Within r2SCAN, C5HfW4(0001) surface (P63/mmc) is found to have a WF of 3.68 eV. Within r2SCAN, Ag6AuZn2 (C2/m) is found to have a R(450 nm) of 72 %, a R(550 nm) of 86 %, a R(633 nm) of 89 % and a R(650 nm) of 89 %. a bilayer of B2S2O9 was studied in r²SCAN+rVV10, where its separation work equals 0.235 J m⁻², its tangential interface stiffness (K_t) equals 49.2 GPa/nm and its interlayer gap d_gap (nucleus to nucleus) equals 1.36 Å. Within r²SCAN+U, MgMn2O12Sb4 (P1) is found to have a hole effective mass at 22° from [110] of 5.9 m0, a hole effective mass at 21° from [1−1−1] of 6.6 m0 and a hole effective mass at 8° from [1−11] of 26 m0. Ca2MnO6Ti (P21/c) (T = 300 K) was studied in r²SCAN+U, where its phonon thermal conductivity in the a direction inside one 100 nm grain equals 5.0 W/(m K), its grain-interior phonon thermal conductivity parallel to b at 100 nm grain size equals 5.0 W/(m K) and its intragranular κ_lat along the c axis (grain size 100 nm) equals 5.2 W/(m K). Ga2MgSb4Si (I-42m) was studied in PBEsol, where its theoretical direct gap E_g,dir equals 0.216 eV. V_C in C14H13N5O5 (P-1) (Wyckoff 2i, x = 0.16, y = 0.5, z = 0.23, at equilibrium with the decomposition phases) was studied in r²SCAN+rVV10 with HSE06 band edges (remark: Its formation energy is below zero at every Fermi level, so either the crystal takes up this defect in bulk, or a competing phase that would limit it isn't listed), where its defect formation energy at mid-gap equals -0.24 eV. Within HSE06, LaAg3In2 (Cmmm) (remark: without LO-TO splitting) is found to have a top zone-centre optical mode of 193 cm-1. Within r2SCAN, CrB-type NbB (Cmcm) (+1.6% biaxial strain in the (001) plane) is found to have a softest optical mode frequency at q = 0 (negative if unstable) of 210.0 cm-1. BaSnZn (P-6m2) was studied in r2SCAN, where its R(450 nm) equals 43 %, its R(550 nm) equals 32 %, its R(633 nm) equals 44 % and its R(650 nm) equals 48 %. Within r²SCAN+rVV10, As2Cs2Rb (C2/c) is found to have a site-projected magnetic moment of Cs of 0.03 Bohr magnetons and a site-projected magnetic moment of As of 0.15 Bohr magnetons. V_Cd in Cd4MgTe5 (I-4m2) (at (0, 0, 0.2) on a 4e lattice site) was studied in r²SCAN+rVV10 with HSE06 band edges (remark: further charges may be stable), where its (2+/0) defect level above the top of the valence band equals 0.20 eV, its (2+/0) defect level below the bottom of the conduction band equals 1.66 eV, its (-/2-) defect level above the top of the valence band equals 0.70 eV and its (-/2-) defect level below the bottom of the conduction band equals 1.16 eV. Within r²SCAN+U, Cl6PuRa (R-3) is found to have a magnetic moment per atom of 0.50 Bohr magnetons per atom. Ag2AlMg4 (R-3m) was studied in r2SCAN, where its unscreened Drude plasma frequency ħω_p equals 6.69 eV, its smallest principal value of unscreened ħω_p equals 6.34 eV, its first (lowest) plasmon energy equals 10.65 eV, its plasmonic figure of merit −ε′/ε″ at 633 nm equals 0.65, its absorptance averaged over the solar spectrum in the opaque limit equals 24 % and its luminous transmittance T_lum for a 10 nm thin film equals 17 %. Pmc21 AlInN2(010) [wurtzite (10-10)] on I41/a SrMoO4(101) was studied in r²SCAN+rVV10 with HSE06 band edges, where its valence band offset ΔE_v (positive if lower in SrMoO4) equals 1.98 eV and its conduction band offset ΔE_c (positive if lower in SrMoO4) equals -0.68 eV. amorphous In–Zn–W–Sn–O (12.7 at.% In, 9.4 at.% Zn, 7.2 at.% W, 6.9 at.% Sn and 63.8 at.% O) was studied in r²SCAN+rVV10 (remark: a learned potential made the glass; this method failed its lab check; its conductivities tend to be low), where its Allen-Feldman thermal conductivity at 100 K equals 0.400 W/(m K), its Allen-Feldman thermal conductivity at 150 K equals 0.518 W/(m K), its Allen-Feldman thermal conductivity at 200 K equals 0.599 W/(m K), its Allen-Feldman thermal conductivity at 250 K equals 0.656 W/(m K), its Allen-Feldman thermal conductivity at 400 K equals 0.745 W/(m K) and its Allen-Feldman thermal conductivity at 500 K equals 0.772 W/(m K). Cl4Sr (P-1) was studied in HSE06, where its theoretical band gap equals 4.03 eV. B6Ba2O12Pb (R-3) was studied in r²SCAN shifted to the HSE06 gap + SOC, where its n_o(589 nm) equals 1.78 and its refractive index n_c at 589 nm equals 1.70. C5Nb2Si2Ti (P3m1) (in the ZrNb2Si2C5 lattice) was studied in HSE06, where its softest optical mode frequency at q = 0 (negative if unstable) equals 67.76 cm-1. C10H16MoN6 (P-1) was studied in r²SCAN+rVV10, where its avg. Bader charge (Mo) equals 1.31 e, its avg. Bader charge (C) equals 0.60 e, its avg. Bader charge (N) equals -1.26 e and its avg. Bader charge (H) equals 0.01 e. Within PBEsol, zinc-blende BeSe (F-43m) (+4.5% shear strain between [001] and [110]) (remark: without LO-TO splitting) is found to have a top zone-centre optical mode of 525 cm-1. When BeSe (F-43m) is measured, the highest zone-centre phonon is 501 cm⁻¹ (film, Raman scattering). Within r2SCAN, Pd3AgSb8 (R-3) is found to have a Pd-site V_zz of -2.00 ×10²¹ V/m², a Pd quadrupolar asymmetry parameter η_Q of 0.17, a Pd quadrupolar coupling magnitude of 31.8 MHz and a frequency of the uppermost Pd NQR line of 9.50 MHz. Within r²SCAN + SOC, Ag3S3SeV (R3m) (remark: The undoped crystal's own electrons and holes change the coefficient by 10 μV/K or more up to 10¹⁸ per cm³ at 600 K and up to 10¹⁹ at 900 K, and the second set's often at heavier doping and lower temperature too. Those values hang on the gap, and on giving electrons and holes the same relaxation time. r2SCAN usually makes a gap too narrow. HSE06 gives these bands a gap of 1.67 eV) is found to have an intrinsic carrier concentration n_i at T = 600 K of 2e+17 cm^-3 and an intrinsic carrier concentration n_i at T = 900 K of 5.6e+18 cm^-3. Mg2ZnS3 (Cc) was studied in r²SCAN+U, scaled to measurement, where its Mn²⁺ luminescence energy from r2SCAN+U equals 2.29 eV.